Calculated properties

compound & symmetry & case & observed & theory & remark & result \\
\hline
Y$_5$Al$_3$ & #140 & - & - & r²SCAN & - & ΔE$_{hull}$ 3 meV atom⁻¹; E$_{coh}$ per atom 4.29 eV atom⁻¹; total DOS at the Fermi energy 0.73 per eV per atom; bare Sommerfeld coefficient 13.76 mJ/(mol K²); mass density 4.14 g/cm^3 \\
ScSbO$_4$ & #14 & - & - & PBEsol & - & lowest zone-center optical phonon frequency (negative if imaginary) 110.7 cm^-1; ⟨ε$_∞$⟩ 4.600; coefficient of linear expansion at 300 K averaged over the three principal axes 3.638 ppm/K; Grüneisen constant γ at 300 K 0.780; constant-pressure heat capacity at 300 K 111.54 J/(mol K); S at 298.15 K 102.30 J/(mol K) \\
PuIr$_2$Si$_2$ & #129 & - & - & r²SCAN & - & ΔE$_{hull}$ 34 meV atom⁻¹; E$_{coh}$ per atom 6.38 eV atom⁻¹; total DOS at the Fermi energy 0.78 per eV per atom; bare Sommerfeld coefficient 9.25 mJ/(mol K²); mass density 13.52 g/cm^3; formation energy per atom including spin-orbit coupling -1.014 eV atom⁻¹ \\
GaI3 & P21/c & - & GaI3 (phase not stated): heat capacity = 100 J/(mol K) (298 K) & r2SCAN+rVV10 & - & heat capacity at constant volume (50 K) 60.8 J/(mol K); heat capacity at constant volume (100 K) 81.6 J/(mol K); heat capacity at constant volume (200 K) 93.6 J/(mol K); heat capacity at constant volume (298 K) 96.8 J/(mol K); heat capacity at constant volume (600 K) 99.2 J/(mol K); heat capacity at constant volume (1000 K) 99.6 J/(mol K) \\
orthorhombic Mn$_3$V$_2$O$_8$ & - & - & volume = 11.99 Å³/atom (diffraction), bulk modulus = 116 GPa (high-pressure XRD to 12 GPa) & r2SCAN+U & - & equilibrium volume at 300 K 12.03 Å³ per atom; density at 300 K 4.19 g/cm^3; bulk modulus without zero-point or thermal effects 112 GPa; modulus of hydrostatic compression at a temperature of 0 K 110 GPa; modulus of hydrostatic compression at a temperature of 300 K 109 GPa; heat capacity C$_p$ at 300 K 250 J/(mol K) \\
RbLi4Ag3F12 & Im-3, #204 & - & - & r²SCAN & - & ΔE$_{hull}$ 11 meV atom⁻¹; E$_{coh}$ per atom 3.54 eV atom⁻¹; total DOS at the Fermi energy 0.76 per eV per atom; bare Sommerfeld coefficient 36.0 mJ/(mol K²); mass density 4.79 g/cm^3 \\
Sr$_2$PdSn$_2$ & #12 & - & - & r²SCAN & - & ΔE$_{hull}$ 29 meV atom⁻¹; E$_{coh}$ per atom 3.62 eV atom⁻¹; total DOS at the Fermi energy 0.48 per eV per atom; bare Sommerfeld coefficient 5.65 mJ/(mol K²); mass density 5.95 g/cm^3; formation energy per atom including spin-orbit coupling -0.774 eV atom⁻¹ \\
amorphous In11Sn7Se82 & - & - & - & r2SCAN+rVV10 & a learned potential made the glass & vibrational entropy at 300 K 5.28 k_B per atom; zero-point vibrational energy (ZPVE) 23.7 meV atom⁻¹ \\
MgMo2O4 & Fd-3m & at 6 GPa & - & PBEsol+DMFT & - & electronic specific heat coefficient 4.116 mJ/(mol K²) \\
Pt$_5$Ru & #65 & - & - & PBEsol+DMFT & - & electronic specific heat coefficient 27.438 mJ/(mol K²) \\
cubic perovskite BaRuO$_3$ & - & - & - & PBEsol+DMFT & - & electronic specific heat coefficient 37.375 mJ/(mol K²) \\
EuPd$_2$P$_2$ & #139 & - & - & r²SCAN & - & ΔE$_{hull}$ 0.0 meV atom⁻¹; E$_{coh}$ per atom 4.42 eV atom⁻¹; total DOS at the Fermi energy 0.50 per eV per atom; bare Sommerfeld coefficient 5.90 mJ/(mol K²); mass density 8.28 g/cm^3 \\